## AgCuZnSnTe4 [I-4, no. 82], Ti-on-Sn substitution (TiSn), 1 in every 4 substituted
DFT-r2SCAN results
lattice parameter along the a axis: 6.251 Å
lattice parameter c: 12.30 Å
⟨d⟩ from the doped site to its 4 NNs: 2.647 Å
volume change per atom: -1.470 %

## C6H12BNO6 [C222_1, no. 20]
r2SCAN+rVV10 results
number of electrons in occupied 2p states per O atom: 4.7
VBM-referenced center of mass of the occupied O 2p partial DOS: -3.32 eV
number of electrons in occupied 2p states per N atom: 4.2
VBM-referenced center of mass of the occupied N 2p partial DOS: -7.07 eV

## Al0.6875In0.3125P/Al0.6875Ga0.3125As0.6875P0.3125 heterojunction on a (001) GaAs substrate
HSE06 + spin-orbit coupling results
CBO (Al0.6875Ga0.3125As0.6875P0.3125 relative to Al0.6875In0.3125P): 0.147 eV
VBO (Al0.6875In0.3125P relative to Al0.6875Ga0.3125As0.6875P0.3125): -0.332 eV
calculated energy gap of Al0.6875In0.3125P: 2.087 eV
calculated energy gap of Al0.6875Ga0.3125As0.6875P0.3125: 1.901 eV

## VZn2In [P4/mmm]
DFT-r2SCAN results
average QTAIM charge of V: 0.79 e
average QTAIM charge of Zn: -0.27 e
average QTAIM charge of In: -0.25 e

## Y2Ga2Sn2N [I4/mmm, no. 139], same cell size and shape as Y2Ga2Ge2N
DFT-r2SCAN results
DOS within ~0.2 eV of EF: 0.369 states/eV per atom

## KBe4As3 [P4/mmm, no. 123]
DFT-PBEsol results
conduction-band effective mass: 0.39 m₀

## CoRhSe4 [P2/m, no. 10]
r2SCAN+rVV10 results
Vzz at the Co nucleus: 2.05 ×10²¹ V/m²
quadrupole asymmetry parameter for cobalt: 0.33
Co quadrupolar coupling magnitude: 20.9 MHz
max. NQR freq. (Co): 4.42 MHz
Vzz at the Rh nucleus: 1.56 ×10²¹ V/m²
quadrupole asymmetry parameter for rhodium: 0.96

## (100)-oriented chalcopyrite copper iron selenide surface
DFT-r2SCAN results
surface energy σ: 0.40 J/m2

## (11-20)-oriented V4InC2Sb surface [P-6m2, no. 187], 6.1 Å thick
DFT-r2SCAN results
DOS within ~0.2 eV of EF: 0.790 states/eV per atom

## NiPtF6 [P-31c, no. 163]
r2SCAN+U results
bulk modulus B0: 65 GPa

## ZrInSb [P4/nmm, no. 129]
r2SCAN+rVV10 results
mean Zr Bader volume: 17.0 Å^3
mean In Bader volume: 25.4 Å^3
mean Sb Bader volume: 30.9 Å^3

## SrCaAuBi [F-43m]
r2SCAN+rVV10 and r2SCAN results
remark: signs depend on the cell's orientation
piezoelectric stress coefficient e14: 0.05 C/m²

## Bi3O4Br [P4/mmm]
DFT-r2SCAN results
strong optical absorption onset E_onset at 10 μm⁻¹: 3.450 eV
optical reflectivity at a wavelength of 589 nm: 20.22 %
refractive index at 589 nm: 2.634
extinction coefficient at 589 nm: 0.003
refractive index at 193 nm: 2.435
extinction coefficient at 193 nm: 1.819

## Mg4RhAg [P4/mmm, no. 123], at a pressure of 1.5 GPa
DFT-r2SCAN results
softest optical mode frequency at q = 0 (negative if unstable): 69.94 cm-1

## CuSbS3 [R-3, no. 148], Co-on-Cu substitution (CoCu), at the chemical potential limit most favorable to the defect
r2SCAN+rVV10 with HSE06 band edges results
remark: further charges may be stable
formation energy with the Fermi level at midgap: 0.16 eV

## AgCuIn2S4 [Ama2, no. 40]
DFT-PBEsol results
energy relative to the ordered I-42m structure: 28.76 meV atom⁻¹

## InPd [P63/mmc], on the lattice of InCu
DFT-HSE06 results
softest optical mode frequency at q = 0 (negative if unstable): 83.95 cm-1

## C14H12F4I2N2 [P2_1/c, no. 14]
r2SCAN+D4 results
calculated minimum vertical band gap: 3.608 eV

## Dy3BeCrS7 [P63]
DFT-HSE06 results
high-frequency dielectric constant: 6.68
RI: 2.59
birefringence Δn: 0.090
optical reflectivity at photon energies below Eg: 0.195
electronic polarisability: 37.1 Å³ per formula unit

## BaSr2GeI8 [P2/m, no. 10]
r2SCAN+rVV10 results
Vzz at the Ba nucleus: 4.88 ×10²¹ V/m²
quadrupole asymmetry parameter for barium: 0.56
Ba quadrupolar coupling magnitude: 27.9 MHz
max. NQR freq. (Ba): 14.6 MHz
Vzz at the Sr nucleus: 0.90 ×10²¹ V/m²
quadrupole asymmetry parameter for strontium: 0.79

## CuAuAl2 [Pmm2]
DFT-r2SCAN results
Fermi-level DOS including spin-orbit effects: 0.25 per eV per atom

## Sb2ZrO5 [Cmc21]
DFT-r2SCAN results
volume: 15.3 Å³ per atom

## Ba5Mg4Zn4 [I4/m, no. 87]
DFT-r2SCAN results
mean Ba Bader volume: 36.1 Å^3
mean Mg Bader volume: 16.0 Å^3
mean Zn Bader volume: 44.5 Å^3

## Al2O3 [R3m], +3% biaxial strain in the (0001) plane
PET-MAD-S 1.6 (machine-learned potential) results
volume: 9.5 Å³ per atom
observed: unstrained Al2O3 (R-3c): volume 8.48 Å³/atom (diffraction)